DFT results

formula & symmetry & system & measured & method & remark & result \\
\hline
CaTaO2N & I4/mcm, No. 140 & - & - & r²SCAN shifted to the HSE06 gap & - & ordinary refractive index at 589 nm 2.41; n (E ∥ c, λ = 589 nm) 3.21 \\
ordered Mg0.75Cd0.25S & R-3m, No. 166 & pH: 7 & - & a Pourbaix diagram (r²SCAN+rVV10, with tabulated energies of ions and oxides) & - & aqueous decomposition free energy ΔG_pbx at 1.23 V and pH 7 4.60 eV per atom; fraction of non-O, non-H atoms dissolved or released as gas at pH 7 and 1.23 V 100 %; Pilling–Bedworth ratio for the O-containing solids formed at pH 7 and 1.23 V 0.0 \\
double perovskite Ca2MgWO6 & - & free holes & - & HSE06+SOC & The holes are so heavy that they may hop rather than move in bands, which the calculation assumes & maximum power factor divided by relaxation time at 300 K 8.9 ×10¹⁰ W/(m K² s); maximum power factor divided by relaxation time at 600 K 12 ×10¹⁰ W/(m K² s); maximum power factor divided by relaxation time at 900 K 14 ×10¹⁰ W/(m K² s) \\
Ba2SrTeO6 & R-3 & La on Ba's site & - & r²SCAN with HSE06 band edges & - & number of unpaired electrons in the +1 charge state 0.00; number of unpaired electrons in the 0 charge state 1; number of unpaired electrons in the -1 charge state 0.00 \\
Co-Ni compound CoNi4 & I4/m, No. 87 & (001)-oriented surface, 6.9 Å thick layer & - & EAM (force field) & - & surface energy per unit area 1.92 J m-2 \\
gallium selenide Ga3Se4 & P-43m, No. 215 & - & - & r²SCAN+rVV10 & - & E_f -0.55 eV per atom \\
bilayer with CaFI on top of WSi2N4 & - & - & - & r²SCAN+rVV10 with HSE06 band edges & this method failed a lab check: barrier for holes & valence band discontinuity ΔEv (positive if higher in the bottom layer) 1.35 eV \\
stannite Ag2CdSnSe4 & - & conduction-band electrons & - & r²SCAN+SOC & The undoped crystal's own electrons and holes change the coefficient by 10 μV/K or more up to 10¹⁸ per cm³ at 600 K and up to 10¹⁹ at 900 K, and the second set's often at heavier doping and lower temperature too. Those values hang on the gap, and on giving electrons and holes the same relaxation time. r2SCAN usually makes a gap too narrow. HSE06 gives these bands a gap of 0.65 eV & maximum power factor divided by relaxation time at 300 K 0.73 ×10¹⁰ W/(m K² s); maximum power factor divided by relaxation time at 600 K 2.3 ×10¹⁰ W/(m K² s); maximum power factor divided by relaxation time at 900 K 5.5 ×10¹⁰ W/(m K² s) \\
ordered Cd0.5Zn0.5Se & I-42d, No. 122 & conduction-band electrons & - & HSE06+SOC & - & maximum power factor divided by relaxation time at 300 K 1.4 ×10¹⁰ W/(m K² s); maximum power factor divided by relaxation time at 600 K 3.9 ×10¹⁰ W/(m K² s); maximum power factor divided by relaxation time at 900 K 6.9 ×10¹⁰ W/(m K² s) \\
Ti6C2O & P42/mnm & - & - & phonons alone in r²SCAN, at 300 K & - & electron mean free path λ at 300 K (r2SCAN, with any SOC correction) 4.2 nm; resistivity due to electron-phonon scattering at 300 K 39.48 μΩ-cm \\
Ba3Ir(CN)3 & P6_3/m, No. 176 & - & - & HSE06+SOC & - & ratio of electrical conductivity to relaxation time at 600 K without doping 0.00014 ×10¹⁸ per Ω m s; ratio of electrical conductivity to relaxation time at 900 K without doping 0.0095 ×10¹⁸ per Ω m s \\
MnAlSi & I4mm & - & - & HSE06 hybrid DFT & - & calculated direct gap Eg^dir 2.32 eV; calculated band gap with SOC 2.02 eV \\
LiZn(100) [Fd-3m] on AlGaN2(010) [Pmc2_1] [wurtzite (10-10)] & - & - & - & r²SCAN+rVV10 & this method failed a lab check: work of separation & ideal work of separation 1.59 J m-2 \\
vanadium carbide V3C & Cmcm, No. 63 & (021)-oriented surface & - & r2SCAN meta-GGA & - & surface energy per unit area 2.81 J m-2 \\
Fr2KLaCl6 & Fm-3m & - & - & r²SCAN+rVV10 & - & La–Cl nearest-neighbor distance 2.76 Å; K–Cl nearest-neighbor distance 2.93 Å; Fr–Cl nearest-neighbor distance 4.03 Å \\
Ba-In compound BaIn8 & I4/mmm, No. 139 & - & - & r2SCAN meta-GGA & - & atomic volume 28.6 Å^3/atom \\
Mg2Pt3O8 & R3m & - & - & r2SCAN meta-GGA & - & calculated E_gap 1.64 eV \\
zirconium titanium oxide ZrTi2O6 & P1, No. 1 & - & - & r2SCAN meta-GGA & - & Raman shift of the strongest line 629 cm⁻¹; Raman peak area percent (strongest line) 6; Raman efficiency (strongest line) 220 ×10⁻⁹ per cm per sr; total Raman scattering efficiency S 3600 ×10⁻⁹ per cm per sr; directionally averaged high-frequency permittivity 5.91 \\
titanium indium carbide Ti9In3C2 & P-3m1, No. 164 & - & - & r2SCAN meta-GGA & - & orbital-resolved DOS at EF for Ti 3d (eV⁻¹ per Ti atom) 1.00; orbital-resolved DOS at EF for In 5s (eV⁻¹ per In atom) 0.003; orbital-resolved DOS at EF for In 5p (eV⁻¹ per In atom) 0.069; orbital-resolved DOS at EF for C 2p (eV⁻¹ per C atom) 0.036 \\
Rb2TcBrCl5 & I4mm & - & - & r²SCAN+rVV10 shifted to the HSE06 gap & - & refractive index extrapolated to infinite wavelength 1.91; ion-clamped dielectric constant 3.66; refractive index at 589 nm 1.99; Δn (long-wavelength limit) 0.048; refractive-index anisotropy at 589 nm 0.067; Abbe's number 14 \\
Cmcm BaPdS2(110) on P63/mmc GaSe(0001) & - & - & - & r²SCAN+rVV10 & - & ideal work of separation 0.281 J m-2; minimum distance across the interface d_min 3.42 Å; interface dipole -0.292 eV \\
Mn-Pt-Ga compound MnPtGa & P-62m, No. 189 & - & - & r2SCAN meta-GGA & - & occupation n_3d per Mn atom 5.5; DOS-weighted average of E − EF over occupied Mn 3d states -3.06 eV; occupation n_5d per Pt atom 9.0; DOS-weighted average of E − EF over occupied Pt 5d states -3.95 eV; occupation n_4s per Ga atom 1.2; DOS-weighted average of E − EF over occupied Ga 4s states -7.18 eV \\
B20 CrSi & - & u: 5.1, j: 0.88, double counting: fixed, bands: r2scan, kelvin: 600 & CrSi (P213): band gap = 0 eV (metallic, no gap) & r²SCAN+DMFT at 600 K with U = 5.1 eV, J = 0.88 eV and a fixed double counting, paramagnetic & - & band gap of the paramagnetic state from DMFT 0.0 eV; max. long-lived local moment mz (DMFT, PM phase) 1.02 μB; max. local √⟨m_z²⟩ (DMFT) 2.27 μB \\
cubic perovskite SrSiO3 & - & N substituting for O (N(O)) & - & r²SCAN with HSE06 band edges & - & charge-state transition level (0/+) referenced to the VBM 1.31 eV; charge-state transition level (0/+) under the CBM 3.41 eV; charge-state transition level (-/0) referenced to the VBM 2.18 eV; charge-state transition level (-/0) under the CBM 2.54 eV \\
NbMo3Se6Te2 & P1, No. 1 & As substituting for Te (As(Te)) (next to 1 Mo and 2 Nb), sublattice concentration 1/4 & - & r²SCAN+D3(BJ) & - & unit-cell parameter a 3.341 Å; length of lattice vector b 5.873 Å; lattice parameter c 13.71 Å; avg. dopant–NN distance (3 neighbors) 2.569 Å; ΔV_atom/V_atom -1.810 % \\
RbGdW2O8 & C2/c & at 600 K & - & r2SCAN meta-GGA & - & third-order force as a percentage of the second-order force for classical thermal displacements 21; percent of heat-carrying phonon scattering due to four-phonon processes 14; tunnelling contribution as a percentage of thermal conductivity 27 \\
CaV4O4(PO4)4 & P-1, No. 2 & - & - & r²SCAN+U & - & calculated direct gap Eg^dir 0.43 eV \\
Fe-Rh-Al compound Fe2Rh3Al & Cmmm, No. 65 & - & - & r2SCAN meta-GGA & - & bare intraband plasma frequency ħω_p 4.38 eV; lowest unscreened intraband plasma energy over electric-field directions 3.77 eV; lowest-energy plasmon 16.78 eV; solar-weighted absorptance of an optically thick sample 44 %; luminous transmittance of a 10 nm thick film 18 %; width of the energy range where the principal components of Re ε differ in sign 0.00 eV \\
Cs2U2O7 & C2/m & - & - & r²SCAN+SOC & The undoped crystal's own electrons and holes change the coefficient by 10 μV/K or more up to 10¹⁸ per cm³ at 900 K, and the second set's often at heavier doping and lower temperature too. Those values hang on the gap, and on giving electrons and holes the same relaxation time. r2SCAN usually makes a gap too narrow. HSE06 gives these bands a gap of 2.96 eV & ratio of electrical conductivity to relaxation time at 900 K without doping 0.0015 ×10¹⁸ per Ω m s \\
VMn2CoIr2Ga2 & P-4m2, No. 115 & - & - & r2SCAN meta-GGA & - & slope of ln(magnetic moment) vs. ln(volume) 0.91; incompressibility K 183 GPa \\
Ir-Sn compound IrSn4 & P3_121, No. 152 & - & - & r2SCAN meta-GGA & - & modulus of elasticity in shear 49.0 GPa; Young's modulus E 124 GPa; Poisson's ratio ν 0.27; density 9.49 g/cm³; incompressibility K 90.2 GPa; universal elastic anisotropy index 0.32 \\
terbium dysprosium yttrium nitride TbDy2YN4 & P2/m, No. 10 & - & - & r²SCAN shifted to the HSE06 gap & - & refractive index extrapolated to infinite wavelength 3.08; ion-clamped dielectric constant 9.48; refractive index at 589 nm 2.91; Δn (long-wavelength limit) 0.003; refractive-index anisotropy at 589 nm 0.000; direct absorption onset at α = 1 μm⁻¹ 1.19 eV \\